{"compound": "Na3Mn2O5", "space_group": "P1", "method": "r²SCAN+U", "ρ [g/cm3]": 4.11, "energy relative to competing phases [meV/atom]": 43}
{"compound": "ThZrCl8", "space_group": "I-4m2", "method": "r²SCAN+rVV10", "net spin moment [Bohr magnetons per atom]": 0.00}
{"compound": "Rb2InMnP2", "space_group": "Cmce", "method": "GGA-PBE", "largest single-site spin moment (m_max) [μB]": 3.620}
{"compound": "lithium sodium carbonate", "space_group": "C2/m", "lab value": "NaLiCO3 (P1): volume 10.78 Å³/atom (295 K, diffraction)", "method": "r²SCAN", "V/N [Å³ per atom]": 10.5}
{"compound": "SnGeBi4Te8", "space_group": "Cm", "system": "ultrathin sheet, 2L", "method": "PET-OMat-S+D3(BJ) (machine-learned potential)", "cleavage energy E_cl [J/m²]": 0.50}
{"compound": "ZnMnCrO4", "space_group": "C2/c", "method": "r²SCAN+U", "maximum local magnetic moment [μB]": 3.33, "spontaneous magnetization [T]": 0.00, "energy of the lowest non-ferromagnetic order relative to the ferromagnetic state [meV per magnetic atom]": -35}
{"compound": "LuPO3", "space_group": "R-3c", "method": "GGA-PBEsol", "electronic DOS in a window of about ±0.2 eV centered on the Fermi energy [states/eV per atom]": 0.609, "C11 [GPa]": 180.0, "C12 [GPa]": 192.1, "C13 [GPa]": 89.70, "C33 [GPa]": 65.28, "C44 [GPa]": 64.98}
{"compound": "lithium tetrafluoroborate", "space_group": "I41/amd", "method": "r²SCAN", "net spin moment [Bohr magnetons per atom]": 0.00}
{"compound": "hexagonal lithium zinc antimonide", "method": "HSE06, on the structure from r²SCAN+rVV10, of the electrons alone, at long wavelengths", "HSE06 birefringence": 0.127, "n_HSE06": 3.692}
{"compound": "B2 cobalt aluminide", "space_group": "Pm-3m", "system": "+2% axial strain along [001] at fixed cross-section", "method": "optB86b-vdW", "out-of-plane (c-axis) ρλ product [10⁻¹⁶ Ω m²]": 13.89, "energy difference ΔE with respect to the unstrained lattice [meV/atom]": 4.103, "σ (uniaxial, tension positive) [GPa]": 5.391}
{"compound": "CsNiO2", "space_group": "C2/m", "system": "double counting: following, kelvin: 600", "method": "PBEsol+DMFT at 600 K", "magnetic-ion contribution to the states at the poorer edge of the DMFT gap (0 if there is no gap or a wide band sets it) [%]": 49}
{"compound": "Heusler HfPd2Al", "space_group": "Fm-3m", "system": "at 8 GPa", "method": "DFT-LDA", "electronic DOS in a window of about ±0.2 eV centered on the Fermi energy [states/eV per atom]": 0.571, "⟨v_F⟩ [10⁵ m/s]": 4.627}
{"compound": "Nb2Mo3O14", "space_group": "Cm", "method": "r²SCAN+U", "calculated E_g [eV]": 1.02}
{"compound": "rock-salt titanium nitride", "system": "uniaxial strain ε = +0.5% along [110]", "method": "GFN1-xTB (tight binding)", "lowest zone-center optical phonon frequency (negative if imaginary) [cm⁻¹]": 284.2}
{"compound": "V3S2", "space_group": "R32", "method": "PET-OMat-S (machine-learned potential)", "lowest zone-center optical phonon frequency (negative if imaginary) [cm⁻¹]": 167.1}
{"compound": "RbYP2O6", "space_group": "P-31c", "method": "HSE", "calculated E_g [eV]": 6.41}
{"compound": "elpasolite K2NaNiF6", "method": "r²SCAN", "V/N [Å³ per atom]": 13.6}
{"compound": "LiBeH3", "space_group": "P-1", "method": "DD-RSH-CAM", "calculated DD-RSH-CAM direct–fundamental gap difference E_g,dir − E_g [eV]": 0.06}
{"compound": "Sm3AgSnS7", "space_group": "P63", "method": "r²SCAN", "remark": "4f moments left out", "net spin moment [Bohr magnetons per atom]": 0.00}
{"compound": "Hg2STe", "space_group": "P-4m2", "method": "GGA-PBEsol", "C44 [GPa]": 10.04, "Hill-averaged Poisson ratio": 0.398, "longitudinal wave speed c_L in a polycrystal [km s⁻¹]": 2.863, "transverse sound velocity v_t of the polycrystalline aggregate [km s⁻¹]": 1.181, "elastic-constant Debye temperature T_D [K]": 128.1}
{"compound": "Ca3Zn5Ge", "space_group": "Imm2", "method": "GGA-PBEsol", "thermal pressure coefficient at room temperature (PBEsol) [MPa/K]": 3.24}
{"compound": "Ru2VGa", "space_group": "I4/mmm", "method": "r²SCAN", "ρ [g/cm3]": 10.06, "energy relative to competing phases [meV/atom]": 38, "E_coh per atom [eV per atom]": 5.53, "density of states at the Fermi energy [per eV per atom]": 0.054}
{"compound": "TaBe2", "space_group": "P6/mmm", "method": "r²SCAN", "net spin moment [Bohr magnetons per atom]": 0.00}
{"compound": "Y2CI2", "space_group": "P-3m1", "method": "GGA-PBE", "V/N [Å³ per atom]": 30.5}